{"formula": "Co-Ni-Pd compound Co₃Ni₄Pd", "sg": "#10", "xc": "DFT (PBEsol)", "calculated bandgap [eV]": 0.0}
{"formula": "layered alpha-lithium aluminate", "xc": "HSE06 hybrid DFT", "calculated bandgap [eV]": 8.4}
{"formula": "TiGeO4", "sg": "I-4m2", "case": "1 + 1 superlattice", "xc": "GW (G0W0@PBE)", "calculated bandgap [eV]": 4.3}
{"formula": "SnSiO₄", "sg": "#65", "xc": "GW (G0W0@HSE06)", "calculated bandgap [eV]": 5.1}
{"formula": "magnesium zinc molybdenum oxide MgZnMo₂O₈", "sg": "#3", "case": "+0.75% shear strain between [010] and [001]", "xc": "mBJ", "calculated bandgap [eV]": 3.1}
{"formula": "magnesium nickel vanadium oxide Mg₁₁Ni₂₄VO₃₆", "sg": "#65", "xc": "r²SCANh", "calculated bandgap [eV]": 1.7}
{"formula": "cesium yttrium zinc oxide CsYZnO₃", "sg": "#63", "xc": "HSE06 hybrid DFT", "calculated bandgap [eV]": 4.6}
{"formula": "KBaBiPoO6", "sg": "P21/m", "xc": "HSE06 hybrid DFT", "calculated bandgap [eV]": 0.0}
{"formula": "whewellite (CaC₂O₄·H₂O)", "xc": "HSE06 hybrid DFT", "calculated bandgap [eV]": 5.3}
{"formula": "rubidium calcium magnesium bromide Rb₂CaMgBr₆", "sg": "#225", "xc": "r²SCAN+rVV10", "calculated bandgap [eV]": 4.8}
{"formula": "Al₂In₃P₂N₂As", "sg": "#6", "case": "+3% uniaxial strain along [001]", "xc": "HSEsol", "calculated bandgap [eV]": 0.0}
{"formula": "zinc aluminum antimonide ZnAlSb₂", "sg": "#122", "xc": "HSE06 hybrid DFT", "calculated bandgap [eV]": 0.0}
{"formula": "SrCu2SiSe4", "sg": "I222", "xc": "HSE06 hybrid DFT", "calculated bandgap [eV]": 1.3}
{"formula": "Bi₁₂GeO₂₀", "sg": "#197", "xc": "GW (G0W0@r²SCAN)", "calculated bandgap [eV]": 3.8, "lab value": "band gap 3.25 eV (optical)"}
{"formula": "PtTe", "case": "(101) film, about 14 Å thick", "xc": "r2SCAN meta-GGA", "remark": "doubtful: so small a gap may close between the k-points", "calculated bandgap [eV]": 0.1}
{"formula": "scandium borate (ScBO₃)", "sg": "#63", "xc": "HSE06 hybrid DFT", "calculated bandgap [eV]": 5.7}
{"formula": "Sr-Mg-Sn compound Sr₃Mg₇Sn₄", "sg": "#12", "xc": "HSE06 hybrid DFT", "calculated bandgap [eV]": 0.0}
{"formula": "Co-Cu-Al compound CoCu₂Al₄", "sg": "#12", "case": "+2% biaxial strain in the (001) plane", "xc": "DFT-LDA", "calculated bandgap [eV]": 0.0}
{"formula": "CuFeSc2O5", "sg": "Pmn21", "xc": "r²SCAN+U", "calculated bandgap [eV]": 1.2}
{"formula": "Ni-Au-Cu compound NiAu₆Cu₅", "sg": "#71", "case": "(0 0 1) surface, 17.9 Å film", "xc": "HSE06 hybrid DFT", "calculated bandgap [eV]": 0.0}
{"formula": "SrNbF6", "sg": "R-3m", "xc": "HSE06 hybrid DFT", "calculated bandgap [eV]": 2.3}
{"formula": "Ge₃SiO₈", "sg": "#71", "case": "on the lattice of Sn3SiO8", "xc": "B3LYP+SOC", "calculated bandgap [eV]": 1.8}
{"formula": "Pt-Ag-Zn compound PtAg₃Zn₄", "sg": "#123", "case": "(1 1 0) surface, 4.1 Å film", "xc": "HSE06 hybrid DFT", "calculated bandgap [eV]": 0.0}
{"formula": "magnesium mercury telluride Mg₃HgTe₄", "sg": "#215", "xc": "HSE06 hybrid DFT", "calculated bandgap [eV]": 2.0}